DFT results

compound & space group & system & experimental value & functional & remark & result \\
\hline
Hf2Ti4TaNb2 & P-1 & - & - & r2SCAN & - & DOS at EF with SOC 1.02 per eV per atom; cohesive energy per atom with spin-orbit coupling (SOC) 5.58 eV/atom \\
Ru1 Ta1 V1 W1 & #99 & uniaxial [110] strain of -4.5%, laterally clamped & - & r2SCAN & without LO-TO splitting & highest-frequency Γ mode without LO–TO splitting 320 cm-1 \\
Ba3Se2S & P-3m1 & holes & - & HSE06 + SOC & - & thermopower S with 1e+18 carriers/cm³ at 900 K 729 μV K⁻¹; thermopower S with 1e+19 carriers/cm³ at 900 K 531 μV K⁻¹; thermopower S with 1e+20 carriers/cm³ at 900 K 336 μV K⁻¹; thermopower S with 1e+21 carriers/cm³ at 900 K 162 μV K⁻¹ \\
Ba6 Se1 Te5 & #12 & - & - & r2SCAN and r2SCAN+rVV10 & - & high-frequency dielectric constant ε∞ 5.30; ionic permittivity 6.18; n 2.30; birefringence δ 0.001; reflectivity below the band gap 0.155; electronic polarisability 70.8 Å³ per formula unit \\
Al1 Ga2 N3 & #8 & Cm atomic arrangement with 50% mixed pairs & Al1 Ga2 N3 (alloy, P63mc): band gap 4.09 eV (film, photoluminescence peak) & HSE06@PBE & - & calculated band gap 3.94 eV \\
Fe3 Mn1 & #194 & - & - & r2SCAN & - & elastic stiffness constant C11 210 GPa; elastic stiffness constant C12 141 GPa; elastic stiffness constant C13 68.3 GPa; elastic stiffness constant C33 297 GPa; elastic stiffness constant C44 50.7 GPa \\
Cd1 Cs1 Sm1 Te3 & #63 & - & density 5.689 g/cm³ (orthorhombic, X-ray density) & r2SCAN+rVV10 & 4f levels left out & formation energy relative to the convex hull 0.0 meV per atom; crystal density 5.71 g/cm3; ΔEf with SOC -1.305 eV/atom \\
Ca6 Sb1 Si2 & #71 & - & - & r2SCAN & - & number of electrons outside the atoms per formula unit 1.24 \\
amorphous W67N28P5 & - & - & - & r2SCAN & a learned potential made the glass; this method failed its lab check & total thermal conductivity at 600 K 7.72 W m-1 K-1 \\
Ba2RhAuAs2 & P-6m2 & - & - & r2SCAN+rVV10 & - & magnetic moment 0.00 μB/atom \\
As1 Co1 H1 O5 Sr1(001) surface & #19 & top layer CoH, then 3 O & - & r2SCAN+U & - & E_surf 0.88 J/m² \\
TaV2 on 6H-SiC(000-1) & - & - & - & r2SCAN with HSE06 band edges & this method failed its lab check & Schottky barrier to the conduction band 1.55 eV; Schottky barrier to the valence band 1.35 eV \\
Ni5Ru3Si12 & C222 & - & - & PBEsol & - & density of electronic states g(E) within roughly 0.4 eV on either side of the Fermi level 0.487 states/eV per atom \\
Al1 Sb3 Zr5 & #193 & - & - & r2SCAN & - & real part ε1 of the complex permittivity for 633 nm light -0.60; ε″(633 nm) 20 \\
In6 O12 W1(11-20) surface & #148 & top layer In, then O, O, In and O, from the bulk band edges & - & HSE06 & - & surface electron affinity 3.10 eV \\
LaAg3F6 & P21/c & - & - & r2SCAN & - & formation energy relative to the convex hull 98 meV per atom; E_coh per atom 4.18 eV/atom; crystal density 6.42 g/cm3 \\